| compound | symmetry | experiment | theory | remark | result |
|---|---|---|---|---|---|
| CaCu2SeS | C2/m | - | r2SCAN meta-GGA | - | formation energy from the elements -1.04 eV/atom |
| Y2RhZn2 | C2/c | - | r2SCAN meta-GGA | - | mean Bader charge on yttrium atoms 1.54 e; mean Bader charge on rhodium atoms -1.81 e; mean Bader charge on zinc atoms -0.64 e |
| Nb2CoIrSn2 | Pm | - | r2SCAN meta-GGA | - | B/G 2.22; speed of sound (longitudinal) 5.31 km/s; shear-wave speed c_s 2.82 km/s; mean sound velocity v_m 3.15 km/s; θ_Debye 353 K; lower limit of lattice thermal conductivity 0.86 W/(m K) |
| C18H10F6 | P-1 | volume 10.45 Å³/atom (183 K, diffraction) | r2SCAN+rVV10 | - | volume per atom 9.8 Å^3/atom |
| TiH2(112) [I4/mmm]/TiPtSn(110) [F-43m] interface | - | - | r2SCAN+rVV10 | - | shortest film–substrate distance 2.18 angstrom; interface dipole potential step ΔV -1.33 eV |
| Hf2TaIr5 | Pbam | - | DFT-LDA | doubtful: it includes the strain energy of another functional's geometry | mixing enthalpy with respect to Pbam Hf3Ir5 and Pbam Ta3Ir5 -16.31 meV atom⁻¹ |
| LaIrB | Cmce | - | r2SCAN meta-GGA | - | electronic DOS at the Fermi energy 0.45 per eV per atom |
| Sm2Mo2O7 | I4_1/a | - | r2SCAN+U | - | ab-plane effective electron mass 1.5 m_e; electron effective mass along c 2.4 m_e |